Calculated properties

According to HSEsol, CaBi2 [#63] has a Debye temperature (ΘD) of 168 K. Measurements on it find a Debye temperature of 157 K (orthorhombic ZrSi2 type, single crystal, calorimetric, low-temperature specific heat in 500 Oe).
According to GGA-PBEsol, V2Ir3Zn [P4/mmm] has a mean density of states in a window of roughly ±0.4 eV centred on EF of 0.842 states/eV per atom.
At the RPA@r2SCAN level, TiC [#187] shows an energy difference ΔE vs. the rock salt (B1) structure of 705.6 meV/atom.
At the r²SCAN level, Sr3Cu2Sc2O5Se2 [I4/mmm] shows an energy offset between the first and second valence bands of 0.00 eV.
At the r²SCAN level, SrNiRhAs2 [I-4m2] shows an interband ε2 at 0.5 eV of 48, an interband ε2 at 0.75 eV of 36, an interband ε2 at 1 eV of 17, an interband ε2 at 1.25 eV of 16, an interband ε2 at 1.5 eV of 11 and an interband ε2 at 2 eV of 8.6.
At the optB88-vdW level, Ba2Ga3Al4Ge [#115] (+4.5% (001) biaxial strain) shows a mean density of states in a window of roughly ±0.2 eV centred on EF of 0.331 states/eV per atom.
At the r²SCAN level, ScHf2Al6 [#191] shows an average QTAIM charge of Sc of 1.33 e, an average QTAIM charge of Hf of 0.99 e and an average QTAIM charge of Al of -0.55 e.
According to r²SCAN, Mo3PdPtN [#198] has an enthalpy of formation of -0.33 eV atom⁻¹.
According to r2SCAN+U, Cu2CoF6 [#9] has an effective hole mass along a direction tilted 8° from the c axis of 43 mₑ.
According to r²SCAN, V2Cr4Ga3C3 [#15] has an enthalpy of formation of -0.26 eV atom⁻¹.
At the HSE06 level, Ra2BiFeO6 [#225] shows a size of the largest magnetic moment inside any iron atomic sphere of 4.00 μB.
At the r²SCAN level, VIr2Zn2 [#65] shows a Curie–Weiss temperature of 234 K.
According to HSE06, MnIrTe [#216] (remark: without LO-TO splitting) has a top zone-centre optical mode of 190 cm^-1.
According to r²SCAN, Mg4ZrRh5 [#123] has a ⟨V_Bader⟩(Mg) of 5.3 Å^3, a ⟨V_Bader⟩(Zr) of 12.3 Å^3 and a ⟨V_Bader⟩(Rh) of 24.2 Å^3.
At the DD-r2SCANH with spin-orbit coupling level, KZn4(BO3)3 [#13] (with r2SCAN cell and atomic positions) shows a calculated min. direct gap of 6.90 eV.
According to r²SCAN, Na4U3MoN8 [#166] has a magnitude of the Mo spin magnetic moment with spin-orbit coupling of 1.41 μB.
According to r2SCAN+rVV10, Y3Ag3TiSe8 [#166] has a Ti NQCC (absolute value) of 2.77 MHz and a highest Ti NQR frequency of 0.594 MHz.
According to r²SCAN, CaFe2Si2 [#139] has a ρλ along the worst axis of 44.5 ×10⁻¹⁶ Ω m².
According to r²SCAN, Y3Co6Ge5 [#59] has a Fermi-level density of states of 0.41 per eV per atom.
According to r²SCAN, KZn4As2P [#123] has a zz component of the P electric-field-gradient tensor in its principal axis system of -0.45 ×10²¹ V/m² and a quadrupole asymmetry parameter for phosphorus of 0.00.
According to r²SCAN, HfTiPd4 [C2/m] has an unscreened free-electron (Drude) plasma energy of 4.41 eV, a smallest principal Drude plasma energy ħω_p of 3.77 eV, a lowest bulk plasmon energy of 10.86 eV, an αs (opaque sample) of 49 %, a visible transmittance T_vis at a film thickness of 10 nm of 27 % and a spectral width of the hyperbolic regime of 0.00 eV.
At the r²SCAN level, TiGeO4 [#119] (remark: signs depend on the cell's orientation) shows a Pockels coefficient r51 of 7.63 pm/V and a Pockels coefficient r13 of 4.30 pm/V.
According to r²SCAN, Zr3Pd2CuAl3 [#189] has an incompressibility of 141 GPa.
According to r²SCAN, Y2CrO6(1 1 0) [#15] (top layer O (out of 4 O), then O, Cr, O, 3 O (out of 4 O) and Y) has a surface relaxation Δz of the outer O atoms (relative to the slab center, outward positive) of 0.16 Å.
At the r2SCAN+SOC level, InAl4Sb3As2 [#160] (remark: doubtful: it includes the strain energy of another functional's geometry) shows an enthalpy of formation of -0.34 eV atom⁻¹.
According to r²SCAN, the 99Ru Mössbauer spectrum of Ti2RuZn [P4/mmm] has a Ru isomer shift relative to Ru metal of 0.11 mm/s, a Ru quadrupole interaction eQV_zz of 0.07 mm/s, a zz component of the Ru electric-field-gradient tensor in its principal axis system of 0.86 ×10²¹ V/m² and a quadrupole asymmetry parameter for ruthenium of 0.00.
According to r2SCAN+SOC, Ba2SrB6O12 [R-3c] has a spin splitting ΔEVB of 0.00 meV, an α (VB spin splitting) of 0.00 eV Å, a SOC-induced conduction-band spin splitting of 0.00 meV and a CB spin-splitting coefficient α of 0.00 eV Å.
At the r²SCAN level, Nb2Te [#12] shows a real part of the dielectric constant at a wavelength of 633 nm of 3.7 and an imaginary part of the relative permittivity at 633 nm of 22.
At the r2SCAN+SOC level, electron transport in Ba2NF [#166] (remark: The undoped crystal's own electrons and holes change the coefficient by 10 μV/K or more up to 10¹⁸ per cm³ at 900 K, and the second set's often at heavier doping and lower temperature too. Those values hang on the gap, and on giving electrons and holes the same relaxation time. r2SCAN usually makes a gap too narrow. HSE06 gives these bands a gap of 1.89 eV) shows a thermoelectric power at 600 K and a carrier density of 1e+18 cm⁻³ of -617 uV/K, a thermoelectric power at 600 K and a carrier density of 1e+19 cm⁻³ of -419 uV/K, a thermoelectric power at 600 K and a carrier density of 1e+20 cm⁻³ of -227 uV/K and a thermoelectric power at 600 K and a carrier density of 1e+21 cm⁻³ of -77 uV/K.
According to r²SCAN, V4GeC2As [#187] has a 2p orbital population per C atom (occupied states) of 3.3, an EF-referenced center of mass of the occupied C 2p partial DOS of -4.68 eV, a 4s orbital population per As atom (occupied states) of 1.6, an EF-referenced center of mass of the occupied As 4s partial DOS of -12.13 eV, a 4p orbital population per As atom (occupied states) of 3.6 and an EF-referenced center of mass of the occupied As 4p partial DOS of -4.47 eV.
At the r²SCAN level, YAlCO [#166] shows an atomic volume of 13.4 Å³ per atom.
According to r²SCAN, Cr2MnRu [Pmmm] has an interband ε2 at 0.5 eV of 49, an interband ε2 at 0.75 eV of 33, an interband ε2 at 1 eV of 33, an interband ε2 at 1.25 eV of 30, an interband ε2 at 1.5 eV of 25 and an interband ε2 at 2 eV of 24.